Computed values

We ran r2SCAN+rVV10 on CCl3F3Si [C2/m] (at 6 GPa) and found that its volume is 15.8 Å³ per atom. In experiments on CCl3F3Si (C2/m) at ambient pressure, the volume is 21.24 Å³/atom (diffraction). When C18H10Cl2N2O4 [No. 14] (at 4 GPa) is calculated with PET-MAD-S 1.6+D3(BJ) (machine-learned potential), the volume is 8.7 Å³ per atom. In experiments on C18H10Cl2N2O4 (P21/c) at ambient pressure, the volume is 10.73 Å³/atom (305 K, diffraction). We ran DFT-r2SCAN on Zn8Si18O41(BO3)2 [No. 1] and found that its volume is 13.3 Å³ per atom. We ran PBE+D3 on TiNiSb [No. 216] and found that its volume is 16.9 Å³ per atom. In the lab, it shows a volume of 16.87 Å³/atom (diffraction). When CuAuAgIn [No. 25] is calculated with SevenNet-0 (machine-learned potential), the volume is 17.5 Å³ per atom. When Sr2Cu2CoO2S2 [I4/mmm] is calculated with DFT-PBEsol, the volume is 15.0 Å³ per atom. As measured, it has a volume of 15.68 Å³/atom (diffraction). When L21 NbFe2Al is calculated with vdW-DF, the volume is 13.4 Å³ per atom. We ran DFT-r2SCAN on Y6FeIn2 [P-62m] and found that its volume is 28.1 Å³ per atom.